The element niobium has an electron affinity of 0.92 eV. The element nickel has an electron affinity of 1.16 eV. The electron affinity of manganese is not positive, as its atom forms no stable anion. The measured electron affinity of cobalt is 0.66 eV.